At the PET-OMAD-S (machine-learned potential) level, Al1 Ba1 H1 Si1 (space group #156) shows an arithmetic mean of the Voigt and Reuss shear moduli of 36.76 GPa, a polycrystalline Young's modulus (Hill) of 88.24 GPa, a C11 of 119.2 GPa, a C12 of 33.34 GPa, a C13 of 25.19 GPa and a C33 of 60.99 GPa.

Experimentally, unstrained ZnO (P63mc) has a shear modulus of 44.2 GPa, a C11 of 209 GPa (bulk) and a C12 of 117.7 GPa (300 K). Experimentally, unstrained ZnO (hexagonal, P63mc) has a Young's modulus of 122 GPa (polycrystal, 293 K). Experimentally, unstrained ZnO (zincite, P63mc) has a C13 of 104 GPa (single crystal, 298 K). According to GGA-PBEsol, B4 ZnO (-1% biaxial strain parallel to (0001)) has an arithmetic mean of the Voigt and Reuss shear moduli of 38.60 GPa, a polycrystalline Young's modulus (Hill) of 106.8 GPa, a C11 of 204.6 GPa, a C12 of 130.7 GPa and a C13 of 118.0 GPa.

At the PET-OMAD-S (machine-learned potential) level, LiCoSe2 (space group R-3m) shows an arithmetic mean of the Voigt and Reuss shear moduli of 31.59 GPa, a polycrystalline Young's modulus (Hill) of 80.37 GPa, a C11 of 144.4 GPa, a C12 of 46.94 GPa, a C13 of 27.64 GPa and a C33 of 72.55 GPa.

In the lab, CdSe (F-43m) shows a Young's modulus of 53 GPa (film, on GaSb (211)B substrate, nanoindentation). In the lab, unstrained CdSe (P63mc) shows a shear modulus of 15.29 GPa (polycrystal, 295 K, from pulse-echo speeds of sound) and a Poisson's ratio of 0.37. According to GGA-PBEsol, sphalerite-type CdSe (-1.6% biaxial strain parallel to (001)) has an arithmetic mean of the Voigt and Reuss shear moduli of 14.96 GPa, a polycrystalline Young's modulus (Hill) of 41.11 GPa, a strain energy E_s of 2.063 meV/atom, a mean in-plane stress σ_∥ (positive = tensile) of -0.687 GPa and an isotropic Poisson ratio (VRH) of 0.374.

At the GGA-PBEsol level, beta-Li3Sb shows an arithmetic mean of the Voigt and Reuss shear moduli of 27.71 GPa, a polycrystalline Young's modulus (Hill) of 65.29 GPa, a C11 of 48.55 GPa, a C12 of 26.42 GPa and a C44 of 50.32 GPa.

At the PET-OMAD-S (machine-learned potential) level, SrB6 (space group Pm-3m) shows an arithmetic mean of the Voigt and Reuss shear moduli of 116.2 GPa, a polycrystalline Young's modulus (Hill) of 269.5 GPa, a C11 of 388.1 GPa, a C12 of 3.88 GPa, a C44 of 82.00 GPa and an isotropic Poisson ratio (VRH) of 0.160.

At the PET-MAD-S 1.6 (machine-learned potential) level, zirconium ruthenium silicide (Zr2RuSi) (space group #194) shows an arithmetic mean of the Voigt and Reuss shear moduli of 29.87 GPa, a polycrystalline Young's modulus (Hill) of 83.12 GPa, a C11 of 133.2 GPa, a C12 of 114.1 GPa, a C13 of 118.8 GPa and a C33 of 218.9 GPa.

When InN (P63mc) is measured, the C11 is 225 GPa (film, grazing-incidence inelastic x-ray scattering), the C13 is 108 GPa (film, grazing-incidence inelastic x-ray scattering) and the C33 is 265 GPa (film, grazing-incidence inelastic x-ray scattering). When InN (wurtzite, P63mc) at ambient pressure is measured, the C12 is 104 GPa (300 K). According to GGA-PBEsol, wurtzite InN (space group #186) (under 3 GPa pressure) has an arithmetic mean of the Voigt and Reuss shear moduli of 52.91 GPa, a polycrystalline Young's modulus (Hill) of 142.0 GPa, a C11 of 227.6 GPa, a C12 of 122.7 GPa, a C13 of 103.3 GPa and a C33 of 234.1 GPa.

At the GGA-PBEsol level, tin silicide (Sn3Si5) (space group #115) shows an arithmetic mean of the Voigt and Reuss shear moduli of 41.17 GPa, a polycrystalline Young's modulus (Hill) of 102.7 GPa, a C11 of 127.9 GPa, a C12 of 28.65 GPa, a C13 of 47.61 GPa and a C33 of 107.3 GPa.

According to GGA-PBEsol, Al1 Ba1 Ge1 H1 (space group #156) has an arithmetic mean of the Voigt and Reuss shear moduli of 39.95 GPa, a polycrystalline Young's modulus (Hill) of 95.04 GPa, a C11 of 129.5 GPa, a C12 of 30.01 GPa and a C13 of 26.04 GPa.

According to GGA-PBEsol, SrGe2 (space group P-3m1) has an arithmetic mean of the Voigt and Reuss shear moduli of 29.79 GPa, a polycrystalline Young's modulus (Hill) of 74.81 GPa, a C11 of 102.2 GPa, a C12 of 36.19 GPa, a C13 of 31.08 GPa and a C33 of 68.22 GPa.

According to PET-MAD-S 1.6 (machine-learned potential), intermetallic ScCuSn (space group #216) has an arithmetic mean of the Voigt and Reuss shear moduli of 52.61 GPa, a polycrystalline Young's modulus (Hill) of 130.9 GPa, a C11 of 149.5 GPa, a C12 of 53.04 GPa, a C44 of 55.75 GPa and an isotropic Poisson ratio (VRH) of 0.244.

At the GGA-PBEsol level, Al2 As1 P1 (space group #156) shows an arithmetic mean of the Voigt and Reuss shear moduli of 40.89 GPa, a polycrystalline Young's modulus (Hill) of 104.6 GPa, a C11 of 139.7 GPa, a C12 of 55.59 GPa and a C13 of 40.76 GPa.

At the GGA-PBE level, cadmium zinc telluride (CdZnTe2) (space group #115) (in the HgZnTe2 lattice) shows an arithmetic mean of the Voigt and Reuss shear moduli of 17.45 GPa, a polycrystalline Young's modulus (Hill) of 45.47 GPa, a C11 of 65.06 GPa, a C12 of 18.41 GPa and a C13 of 31.00 GPa.

As measured, unstrained InP (F-43m) has a shear modulus of 33 GPa, a Young's modulus of 95 GPa (polycrystal) and a Poisson's ratio of 0.36. According to GGA-PBEsol, zinc-blende InP (space group #216) (+0.75% biaxial strain parallel to (111)) has an arithmetic mean of the Voigt and Reuss shear moduli of 31.97 GPa, a polycrystalline Young's modulus (Hill) of 82.09 GPa, a strain energy E_s of 1.223 meV/atom, a mean in-plane stress σ_∥ (positive = tensile) of 1.017 GPa and an isotropic Poisson ratio (VRH) of 0.284.

At the SevenNet-l3i5 (machine-learned potential) level, Heusler ZrCu2Al (space group #225) shows an arithmetic mean of the Voigt and Reuss shear moduli of 27.99 GPa, a polycrystalline Young's modulus (Hill) of 78.50 GPa, a C11 of 161.3 GPa, a C12 of 120.4 GPa, a C44 of 34.56 GPa and an isotropic Poisson ratio (VRH) of 0.402.

According to GGA-PBEsol, scheelite-type BaMoO4 (space group #88) (under 6 GPa pressure) has an arithmetic mean of the Voigt and Reuss shear moduli of 27.41 GPa, a polycrystalline Young's modulus (Hill) of 74.57 GPa, a C11 of 129.2 GPa, a C12 of 94.51 GPa and a C13 of 67.58 GPa.

According to GGA-PBEsol, tantalum niobium nitride (Ta2NbN3) (space group #155) has an arithmetic mean of the Voigt and Reuss shear moduli of 246.2 GPa, a polycrystalline Young's modulus (Hill) of 600.1 GPa, a C11 of 647.7 GPa, a C12 of 221.8 GPa, a C13 of 156.2 GPa and a C33 of 845.5 GPa.

According to LDA, magnesium mercury telluride (MgHg2Te3) (space group #156) has an arithmetic mean of the Voigt and Reuss shear moduli of 13.45 GPa, a polycrystalline Young's modulus (Hill) of 36.62 GPa, a C11 of 67.66 GPa, a C12 of 36.48 GPa, a C13 of 30.01 GPa and a C33 of 67.22 GPa.

According to GGA-PBEsol, B2 N1 P1 (space group #156) (+0.8% [1-100] uniaxial strain) has an arithmetic mean of the Voigt and Reuss shear moduli of 188.9 GPa, a polycrystalline Young's modulus (Hill) of 440.2 GPa, a strain energy E_s of 0.726 meV/atom, a longitudinal stress in uniaxial tension (+) or compression (−) of 3.386 GPa, an isotropic Poisson ratio (VRH) of 0.166 and an aggregate compressional wave velocity V_P of 12.21 km/s.

According to GGA-PBEsol, yttrium indium copper oxide (YIn2Cu3O6) (space group #12) has an arithmetic mean of the Voigt and Reuss shear moduli of 33.29 GPa, a polycrystalline Young's modulus (Hill) of 91.98 GPa, a largest normal-mode wavenumber at the simulation cell's Brillouin-zone center of 658.1 cm-1, a mixing energy relative to YCuO2 and InCuO2 in the R-3m structure of 22.56 meV/atom, an isotropic Poisson ratio (VRH) of 0.382 and an aggregate compressional wave velocity V_P of 5.426 km/s.

In the lab, HfO2 (P21/c) shows a shear modulus of 109.2 GPa (powder, sonic resonance at room temperature). In the lab, HfO2 (monoclinic, P21/c) shows a Young's modulus of 240 GPa (298 K). In the lab, HfO2 (phase not stated) shows a Poisson's ratio of 0.25 (bulk value). At the GGA-PBE level, cubic HfO2 (space group Fm-3m) shows an arithmetic mean of the Voigt and Reuss shear moduli of 113.0 GPa, a polycrystalline Young's modulus (Hill) of 295.0 GPa, a C11 of 563.8 GPa, a C44 of 66.21 GPa and an isotropic Poisson ratio (VRH) of 0.305.

According to PET-OMAD-S (machine-learned potential), chalcopyrite LiGaTe2 has an arithmetic mean of the Voigt and Reuss shear moduli of 11.51 GPa, a polycrystalline Young's modulus (Hill) of 30.35 GPa, a C11 of 36.96 GPa, a C12 of 19.08 GPa, a C13 of 25.20 GPa and a C33 of 40.11 GPa.

According to GGA-PBEsol, GeC7 (space group P-43m) has an arithmetic mean of the Voigt and Reuss shear moduli of 321.0 GPa, a polycrystalline Young's modulus (Hill) of 730.1 GPa, a largest normal-mode wavenumber at the simulation cell's Brillouin-zone center of 1202 cm-1, a ΔE_mix vs. Fd-3m Ge and Fd-3m C of 683.9 meV/atom, an isotropic Poisson ratio (VRH) of 0.137 and a Vickers hardness (empirical model) of 48.47 GPa.

As measured, PbS (Fm-3m) has a shear modulus of 32.6 GPa (galena), a Young's modulus of 70.4 GPa (ultrasonic pulse echo), a C11 of 124 GPa (300 K), a C12 of 29.8 GPa (galena, single crystal, 298 K) and a C44 of 24.8 GPa (galena, single crystal, 298 K). According to PET-OMAD-S (machine-learned potential), galena (PbS) (space group Fm-3m) has an arithmetic mean of the Voigt and Reuss shear moduli of 25.23 GPa, a polycrystalline Young's modulus (Hill) of 65.36 GPa, a C11 of 136.2 GPa, a C12 of 11.69 GPa, a C44 of 12.34 GPa and a largest normal-mode wavenumber at the simulation cell's Brillouin-zone center of 105.6 cm-1.

At the GGA-PBEsol level, Ge5 Sn1 (space group #119) shows an arithmetic mean of the Voigt and Reuss shear moduli of 38.69 GPa, a polycrystalline Young's modulus (Hill) of 95.86 GPa, a C11 of 115.3 GPa, a C12 of 26.53 GPa, a C13 of 41.71 GPa and a C33 of 100.2 GPa.

At the PET-MAD-S 1.6 (machine-learned potential) level, Ge1 N2 Zn1 (space group #166) shows an arithmetic mean of the Voigt and Reuss shear moduli of 102.4 GPa, a polycrystalline Young's modulus (Hill) of 265.7 GPa, a C11 of 444.3 GPa, a C12 of 151.4 GPa, a C13 of 86.42 GPa and a C33 of 432.9 GPa.

At the GGA-PBEsol level, zircon-type YAsO4 shows an arithmetic mean of the Voigt and Reuss shear moduli of 56.62 GPa, a polycrystalline Young's modulus (Hill) of 149.2 GPa, a C11 of 240.3 GPa, a C12 of 43.35 GPa, a C13 of 93.32 GPa and a C33 of 318.4 GPa.

According to r²SCAN+D3(BJ), cadmium mercury telluride (CdHgTe2) (space group #156) has an arithmetic mean of the Voigt and Reuss shear moduli of 13.46 GPa, a polycrystalline Young's modulus (Hill) of 36.50 GPa, a C11 of 61.38 GPa, a C12 of 36.04 GPa and a C13 of 28.03 GPa.

In the lab, LiCl (B1, Fm-3m) at ambient pressure shows a C11 of 49.27 GPa (single crystal, 298 K, adiabatic). In the lab, LiCl (Fm-3m) at ambient pressure shows a C12 of 23.1 GPa (single crystal, 300 K) and a C44 of 24.9 GPa (300 K). In the lab, LiCl (NaCl structure, Fm-3m) at ambient pressure shows a Young's modulus of 47.97 GPa (polycrystal, 298 K, Voigt-Reuss-Hill average of single-crystal constants, from single-crystal elastic constants). In the lab, LiCl (rock salt, Fm-3m) at ambient pressure shows a shear modulus of 20.04 GPa (300 K, Hill average of measured single-crystal constants, ultrasonic pulse). According to GGA-PBE, rock-salt LiCl (space group #225) (under 2.5 GPa pressure) has an arithmetic mean of the Voigt and Reuss shear moduli of 26.02 GPa, a polycrystalline Young's modulus (Hill) of 64.75 GPa, a C11 of 73.57 GPa, a C12 of 26.52 GPa and a C44 of 27.83 GPa.

According to GGA-PBEsol, sodium telluride (Na2Te) (space group #225) (-1.6% [110] uniaxial strain) has an arithmetic mean of the Voigt and Reuss shear moduli of 11.54 GPa, a polycrystalline Young's modulus (Hill) of 29.23 GPa, a strain energy E_s of 0.875 meV/atom, a longitudinal stress in uniaxial tension (+) or compression (−) of -0.481 GPa and an isotropic Poisson ratio (VRH) of 0.267.

According to PET-MAD-S 1.6 (machine-learned potential), LaSnPd2 (space group P4/mmm) has an arithmetic mean of the Voigt and Reuss shear moduli of 16.15 GPa, a polycrystalline Young's modulus (Hill) of 45.46 GPa, a C11 of 120.1 GPa, a C12 of 80.97 GPa, a C13 of 59.78 GPa and a C33 of 103.3 GPa.